Calculated properties

B3LYP predicts that Cu<sub>2</sub>CdSiTe<sub>4</sub> (#121) has a ΔE<sub>f</sub> of -0.33 eV atom⁻¹.
r²SCAN+U+rVV10 gives Cd2VCl6 (R-3) a Cd 4d orbital occupancy per atom of 10, an occupied Cd 4d band center relative to the valence band maximum of -8.56 eV, a V 3d orbital occupancy per atom of 3.6, an occupied V 3d band center relative to the valence band maximum of -0.90 eV, a Cl 3p orbital occupancy per atom of 5.6 and an occupied Cl 3p band center relative to the valence band maximum of -3.52 eV.
PET-MAD-S 1.6 (machine-learned potential) predicts that Fr<sub>2</sub>KI<sub>3</sub> (#164) has a cell volume per atom of 56.0 Å3/atom.
r²SCAN+rVV10 gives MgInSb (#62) an electric field gradient V<sub>zz</sub> at Mg of -0.46 ×10²¹ V/m², an electric field gradient asymmetry η at the magnesium nucleus of 0.80, a Mg quadrupolar coupling magnitude of 2.21 MHz, a Mg NQR frequency ν<sub>NQR</sub> (highest line) of 0.604 MHz, an electric field gradient V<sub>zz</sub> at In of 1.52 ×10²¹ V/m² and an electric field gradient asymmetry η at the indium nucleus of 0.33.
r2SCAN meta-GGA gives MgZr<sub>7</sub> (#225) (remark: metallic, and in good metals electrons carry most of the heat) a Pugh's ratio B/G of 2.66, a longitudinal acoustic velocity of 4.59 km/s, a sound velocity v<sub>T</sub> (shear mode) of 2.29 km/s, an average speed of sound of 2.57 km/s, a Debye temperature of 269 K and a minimum lattice thermal conductivity κ<sub>min</sub> of 0.63 W m-1 K-1.
PET-OMat-S (machine-learned potential) gives Ta<sub>2</sub>Co<sub>12</sub>AlGa (#139) a ΔE<sub>f</sub> of -0.18 eV atom⁻¹.
r2SCAN meta-GGA gives the Ca_In + In_Ca antisite pair in Ca<sub>3</sub>InP<sub>3</sub> (#62) (charge: 0) a close anti-site pair energy of 1.33 eV.
r2SCAN meta-GGA gives CsTlCO3 (C2/m) a Bader partial charge averaged over Cs sites of 0.89 e, a Bader partial charge averaged over Tl sites of 0.71 e, a Bader partial charge averaged over C sites of 2.31 e and a Bader partial charge averaged over O sites of -1.30 e.
r²SCAN+rVV10 predicts that vacancy-ordered double perovskite Rb2PdCl6 (Fm-3m) has a cell volume per atom of 26.1 Å3/atom. Experimentally, it has a volume of 27.69 Å³/atom (diffraction).
r²SCAN+rVV10 gives (COS)(CO2)7 (P1) a mass density of 1.74 g cm⁻³, an energy above the lowest-energy combination of other phases of 30 meV/atom and a crystal binding energy relative to isolated atoms of 5.75 eV atom⁻¹.
GGA-PBEsol predicts that LiCu<sub>3</sub>TiTe<sub>4</sub> (#215) has a total (electronic + ionic) dielectric constant of 10.6.
r²SCAN+U gives Mn<sub>2</sub>FeSbO<sub>6</sub> (#146) a calculated band-gap energy of 1.67 eV.
r2SCAN meta-GGA gives AgPS2 (C2/c) a total (electronic + ionic) dielectric constant of 9.4.
r2SCAN meta-GGA gives marcasite-type FeP<sub>2</sub> a pressure derivative of the highest mode frequency of 3.2 cm-1/GPa, a mode Grüneisen parameter γ(ω<sub>max</sub>) of 1.21, a γ<sub>min</sub> for phonon modes with ω ≥ 50 cm-1 of 0.45 and a K of 185 GPa.
r²SCAN+rVV10 gives ordered SrTe<sub>0.75</sub>S<sub>0.25</sub> (#13) a m<sub>e</sub>* of 0.38 m_e.
r²SCAN+rVV10 shifted to the HSE06 gap predicts that Cs5Br2Cl3 (C2/m) has a static refractive index n(0) of 1.60, a high-frequency dielectric constant of 2.56, an index of refraction at 589 nm of 1.62, a long-wavelength refractive-index anisotropy of 0.011, a birefringence at a wavelength of 589 nm of 0.012 and an Abbe coefficient of 42.
r2SCAN meta-GGA gives Rb<sub>4</sub>Mg<sub>3</sub>H<sub>10</sub> (#64) a cell volume per atom of 16.7 Å3/atom.
r2SCAN meta-GGA gives fcc Nd an absorptive part of the interband relative permittivity at 0.5 eV of 33, an absorptive part of the interband relative permittivity at 0.75 eV of 45, an absorptive part of the interband relative permittivity at 1 eV of 48, an absorptive part of the interband relative permittivity at 1.25 eV of 43, an absorptive part of the interband relative permittivity at 1.5 eV of 27 and an absorptive part of the interband relative permittivity at 2 eV of 17.
HSE06+D3 gives a sheet of Sn2SSe3 (Cm) (1 layer) (remark: doubtful) an E<sub>vac</sub> − E<sub>VBM</sub> of 6.61 eV.
r2SCAN meta-GGA predicts that ScFePd<sub>6</sub> (#123) has a Bader partial charge averaged over Sc sites of 1.66 e, a Bader partial charge averaged over Fe sites of 0.84 e and a Bader partial charge averaged over Pd sites of -0.42 e.
Boltzmann transport at a constant relaxation time (r²SCAN's bands fitted to HSE06's, with spin-orbit coupling) gives HfMoTe<sub>2</sub>Se<sub>2</sub> (#164) (temperature: 300, bands: hse06) a Seebeck coefficient α (no doping, 300 K) of -140 μV K⁻¹.
r²SCAN+rVV10 predicts that Rb<sub>2</sub>Hg(CN)<sub>4</sub> (#227) has a Bader partial charge averaged over Rb sites of 0.90 e, a Bader partial charge averaged over Hg sites of 0.79 e, a Bader partial charge averaged over C sites of 0.84 e and a Bader partial charge averaged over N sites of -1.48 e.
r2SCAN meta-GGA predicts that Zr<sub>2</sub>Rh<sub>5</sub>As (#55) has a ρλ along the worst axis of 509 ×10⁻¹⁶ Ω m².
r²SCAN with spin–orbit coupling predicts that Pd<sub>3</sub>Bi<sub>2</sub>Se<sub>2</sub> (#12) (remark: The undoped crystal's own electrons and holes change the coefficient by 10 μV/K or more up to 10²¹ per cm³ at 300 K, up to 10²¹ at 600 K and up to 10²¹ at 900 K, and the second set's often at heavier doping and lower temperature too. Those values, of which some even have their sign reversed, hang on the overlap, and on giving electrons and holes the same relaxation time. r2SCAN can close a real gap. HSE06 gives these bands no gap) has an intrinsic conductivity normalised by the scattering time τ along the axis of highest σ at 300 K of 220 ×10¹⁸ per Ω m s, an intrinsic conductivity normalised by the scattering time τ along the axis of highest σ at 600 K of 210 ×10¹⁸ per Ω m s, an intrinsic conductivity normalised by the scattering time τ along the axis of highest σ at 900 K of 200 ×10¹⁸ per Ω m s, an undoped electrical conductivity normalised by relaxation time τ (second principal axis, 300 K) of 150 ×10¹⁸ per Ω m s, an undoped electrical conductivity normalised by relaxation time τ (second principal axis, 600 K) of 150 ×10¹⁸ per Ω m s and an undoped electrical conductivity normalised by relaxation time τ (second principal axis, 900 K) of 140 ×10¹⁸ per Ω m s.